When Ta vacancy in Ba2YTaO6 (I4/m) (in the growth that favours it most) is calculated with r2SCAN with HSE06 band edges (remark: further charges may be stable), the defect formation energy of the -3 charge state for E<sub>F</sub> at the valence band edge is 12.79 eV and the defect formation energy of the -5 charge state for E<sub>F</sub> at the valence band edge is 16.78 eV.
We ran r2SCAN on BaMg<sub>3</sub>Ni (No. 221) and found that its 450 nm reflectance is 53 %, its 550 nm reflectance is 50 %, its 633 nm reflectance is 47 % and its 650 nm reflectance is 45 %.
We ran HISS on Fe<sub>2</sub>Te (No. 63) and found that its calculated bandgap energy is 0.0 eV.
We ran PBEsol+DMFT on Cu<sub>2</sub>CrGeSe<sub>4</sub> (No. 31) and found that its long-time d-shell moment in the paramagnet (maximum over sites) is 4.480 μB and its max. instantaneous d moment is 4.546 μB.
We ran r2SCAN with HSE06 band edges on Al vacancy in GaAl3N4 (P-43m) (in the growth that favours it most) and found that its defect formation energy of the +3 charge state for E<sub>F</sub> at the valence band edge is 4.59 eV, its defect formation energy of the -2 charge state for E<sub>F</sub> at the valence band edge is 12.17 eV and its defect formation energy of the -3 charge state for E<sub>F</sub> at the valence band edge is 15.69 eV.
We ran PBEsol+DMFT on Sr2RuH6 (Fm-3m) and found that its long-time d-shell moment in the paramagnet (maximum over sites) is 0.044 μB and its max. instantaneous d moment is 1.187 μB.
When Hf<sub>2</sub>NbAl (No. 123) is calculated with r2SCAN, the average Bader charge of Hf is 0.68 e, the average Bader charge of Nb is -0.55 e and the average Bader charge of Al is -0.81 e.
We ran MS0 on Sc<sub>5</sub>OsPd<sub>4</sub> (No. 123) and found that its volume is 18 Å^3/atom.
When Y on Sr's site in SrY2O4 (Cmcm) is calculated with r2SCAN with HSE06 band edges, the (+/0) level relative to the valence band maximum is 4.67 eV and the (+/0) level's depth below the conduction band minimum is 0.03 eV.
When V<sub>4</sub>MoPt<sub>5</sub> (No. 123) is calculated with r2SCAN, the first-neighbor distance r(Mo–Mo) is 2.71 Å, the first-neighbor distance r(Pt–Pt) is 2.71 Å and the first-neighbor distance r(V–V) is 2.71 Å.
We ran HSE06 on V<sub>3</sub>Co<sub>2</sub>Pt (No. 123) and found that its volume is 12 Å^3/atom.
We ran r2SCAN on La<sub>2</sub>IrGa<sub>2</sub> (No. 12) and found that its enthalpy of formation is -0.8 eV/atom.
When the complex formed by an O-site vacancy and the H interstitial in m-hafnium(IV) oxide is calculated with r2SCAN, the (-/2-) level relative to the valence band maximum is 4.58 eV.
When Sb substituting for Sn (next to 3 S and 3 Se) in Sn3PtS4Se4 (Pm) (1 in 6) is calculated with BEEF-vdW, the ΔE<sub>sub</sub> is 0.9 eV.
We ran r2SCAN on NbCo<sub>2</sub>P (No. 62) and found that its density of states at the Fermi level is 0.53 per eV per atom.
We ran r2SCAN+rVV10 on orthorhombic YGe<sub>3</sub> (021) deposited on rhombohedral CaSnF<sub>6</sub> (01-12) and found that its shortest nearest-neighbor distance across the interface is 2.28 Å and its dipole potential step across the interface is -0.34 eV.
We ran r2SCAN on HfTi2Se6 (C2/m) (-0.8% biaxial strain in the (001) plane) and found that its energy relative to the unstrained structure is 0.839 meV per atom and its average of the two in-plane principal stresses (tension taken as positive) is -0.603 GPa.
We ran r2SCAN on Ti<sub>5</sub>Se<sub>4</sub> (No. 87) and found that its Fermi-level DOS projected onto Ti 3d orbitals (per eV per Ti atom) is 0.77 and its Fermi-level DOS projected onto Se 4p orbitals (per eV per Se atom) is 0.070.
In experiments on Rb2AgPS4 (P-1), the band gap is 2.6 eV (298 K, diffuse reflectance). We ran r2SCAN+rVV10 on Rb<sub>2</sub>AgPS<sub>4</sub> (No. 2) and found that its calculated direct gap E<sub>g</sub>^dir is 2.72 eV.
We ran PBEsol on Pb<sub>2</sub>AlNbO<sub>6</sub> (No. 225) and found that its largest normal-mode wavenumber at the simulation cell's Brillouin-zone center is 807.6 1/cm, its Poisson's ratio (Voigt–Reuss–Hill average) is 0.280, its polycrystalline longitudinal sound velocity is 5.980 km s⁻¹, its shear sound speed (polycrystalline) is 3.305 km s⁻¹ and its Θ<sub>D</sub> (elastic) is 479.2 K.
We ran r2SCAN+rVV10 with HSE06 band edges on a Ca-site vacancy in CaAg<sub>2</sub>SiSe<sub>4</sub> (No. 23) (remark: Its formation energy is below zero at every Fermi level, so either the crystal takes up this defect in bulk, or a competing phase that would limit it isn't listed) and found that its (0/-) level relative to the valence band maximum is 0.02 eV, its (0/-) level's depth below the conduction band minimum is 0.78 eV, its (-/2-) level relative to the valence band maximum is 0.08 eV and its (-/2-) level's depth below the conduction band minimum is 0.73 eV.
When Ru<sub>6</sub>IrAg (No. 123) is calculated with LDA, the near-Fermi-level density of states (DOS, window half-width ≈ 0.4 eV) is 1.188 states/eV per atom.
When tetragonal Nb<sub>4</sub>N<sub>5</sub> (001) deposited on cubic indium antimonide (110) is calculated with r2SCAN+rVV10, the shortest nearest-neighbor distance across the interface is 2.92 Å and the dipole potential step across the interface is -1.15 eV.
When Tl<sub>2</sub>VBr<sub>4</sub> (No. 55) is calculated with r2SCAN+U+rVV10 shifted to the HSE06 gap, the RI (long-wavelength limit) is 2.15, the high-frequency dielectric constant is 4.61, the optical constant n at 589 nm is 2.25, the long-wavelength birefringence is 0.061, the Δn(589 nm) is 0.064 and the energy at which direct absorption first reaches 1 per micrometre is 2.89 eV.